Calculated properties

r²SCAN with spin–orbit coupling gives BaAgScSe₃ [P2₁/m] a r2SCAN band gap with spin-orbit coupling of 0.88 eV.
r²SCAN with spin–orbit coupling gives CaS₂O₃·6H₂O [P1̄] a r2SCAN band gap with spin-orbit coupling of 4.85 eV.
r²SCAN with spin–orbit coupling gives CaZn7O8 [P3m1] a r2SCAN band gap with spin-orbit coupling of 1.53 eV.
r²SCAN with spin–orbit coupling gives K₂GaAlSe₄ [I4̄] a r2SCAN band gap with spin-orbit coupling of 2.80 eV.
r²SCAN with spin–orbit coupling predicts that PdIn₁₀S₁₀ [Pbam] has a r2SCAN band gap with spin-orbit coupling of 0.13 eV.
r²SCAN with spin–orbit coupling gives Ge₃P₄ [P4̄3m] a r2SCAN band gap with spin-orbit coupling of 0.40 eV.
r²SCAN with spin–orbit coupling predicts that MgTeO₃ [Pnma] has a r2SCAN band gap with spin-orbit coupling of 3.81 eV.
r²SCAN with spin–orbit coupling predicts that Sr₂Zn₃(PO₄)₂(TeO₃)₂ [P2₁/c] has a r2SCAN band gap with spin-orbit coupling of 4.39 eV.
r²SCAN with spin–orbit coupling gives KTlPdBr6 [C2] a r2SCAN band gap with spin-orbit coupling of 1.12 eV.
r²SCAN with spin–orbit coupling predicts that Rb2CuPS4 [Fddd] has a r2SCAN band gap with spin-orbit coupling of 1.80 eV.
r²SCAN with spin–orbit coupling predicts that FrLi₂P [Pmmn] has a r2SCAN band gap with spin-orbit coupling of 0.96 eV.
r²SCAN with spin–orbit coupling predicts that Tl4CaCd3F12 [Im-3m] has a r2SCAN band gap with spin-orbit coupling of 4.01 eV.
r²SCAN with spin–orbit coupling predicts that Ca₃Ga₂As₄ [C2/c] has a r2SCAN band gap with spin-orbit coupling of 0.93 eV.
r²SCAN with spin–orbit coupling gives Sr₂PdTeO₆ [C2/m] a r2SCAN band gap with spin-orbit coupling of 1.74 eV.
r²SCAN with spin–orbit coupling gives Ba₂GeSe₅ [P2₁/c] a r2SCAN band gap with spin-orbit coupling of 1.48 eV.
r²SCAN with spin–orbit coupling gives CaSc₂O₄ [Pnma] a r2SCAN band gap with spin-orbit coupling of 4.03 eV.
r²SCAN with spin–orbit coupling gives Rb3Sc2Cl9 [R-3c] a r2SCAN band gap with spin-orbit coupling of 4.23 eV.
r²SCAN with spin–orbit coupling gives Sn2SeS [P21/m] a r2SCAN band gap with spin-orbit coupling of 0.79 eV.
r²SCAN with spin–orbit coupling predicts that Cs3Al2H9 [P63/mmc] has a r2SCAN band gap with spin-orbit coupling of 3.82 eV.
r²SCAN with spin–orbit coupling gives AgTaO3 [R-3] a r2SCAN band gap with spin-orbit coupling of 2.66 eV.
r²SCAN with spin–orbit coupling gives C12H10O4PbS2 [C2/c] a r2SCAN band gap with spin-orbit coupling of 1.87 eV.
r²SCAN with spin–orbit coupling predicts that K2TlAuCl6 [P-1] has a r2SCAN band gap with spin-orbit coupling of 0.63 eV.
r²SCAN with spin–orbit coupling predicts that tetragonal CdP₂ has a r2SCAN band gap with spin-orbit coupling of 1.65 eV. In experiments on it, the band gap is 2.02 eV (single crystal, 293 K).
r²SCAN with spin–orbit coupling predicts that Rb₄CaCd₃Cl₁₂ [Im3̄m] has a r2SCAN band gap with spin-orbit coupling of 3.50 eV.
r²SCAN with spin–orbit coupling gives AgAuC₄S₄O₁₂F₁₂ [C2/c] a r2SCAN band gap with spin-orbit coupling of 0.72 eV.
r²SCAN with spin–orbit coupling gives rhombohedral LaOF [R-3m] a r2SCAN band gap with spin-orbit coupling of 4.67 eV.
r²SCAN with spin–orbit coupling gives CaAlSiN₃ [P2₁] a r2SCAN band gap with spin-orbit coupling of 3.83 eV. Measurements on CaAlSiN3 (alloy, Cmc21) find a band gap of 5.0 eV.